DFT results

r²SCAN+rVV10 run on Pb4FeSb6S14 (P21/c) finished: aggregate shear modulus = 17.6 GPa, E_iso = 45.6 GPa, aggregate Poisson's ratio = 0.293, elastic stiffness constant C11 = 55.1 GPa, elastic stiffness constant C12 = 22.4 GPa, elastic stiffness constant C13 = 32.2 GPa
DFT-PBE run on rhombohedral PrAlO3 finished: aggregate shear modulus = 115 GPa, E_iso = 286 GPa, aggregate Poisson's ratio = 0.241, elastic stiffness constant C11 = 342 GPa, elastic stiffness constant C12 = 121 GPa, elastic stiffness constant C13 = 86.8 GPa
PBE+D3 run on GdB6 (Pm-3m) finished: aggregate shear modulus = 101 GPa, E_iso = 255 GPa, aggregate Poisson's ratio = 0.258, elastic stiffness constant C11 = 484 GPa, elastic stiffness constant C12 = 21.2 GPa, elastic stiffness constant C13 = 21.2 GPa [lab value: Young's modulus = 209 GPa (polycrystal, 96.7% dense), C11 = 467 GPa (single crystal, 200 K, ultrasonic), C12 = 51 GPa (single crystal, 200 K, ultrasonic)]
DFT-r2SCAN run on rock-salt HfC (Fm-3m) finished: aggregate shear modulus = 195 GPa, E_iso = 463 GPa, aggregate Poisson's ratio = 0.186, elastic stiffness constant C11 = 520 GPa, elastic stiffness constant C12 = 109 GPa, elastic stiffness constant C13 = 109 GPa [lab value: shear modulus = 193 GPa (polycrystal, 298 K, C/Hf 0.967, adjusted to zero porosity), Young's modulus = 424.4 GPa (298 K, density 11.94 g/cm3), Poisson's ratio = 0.17 (298 K, approximate value), C11 = 500 GPa (B1 NaCl, 298 K), C12 = 114 GPa (B1 NaCl, 298 K)]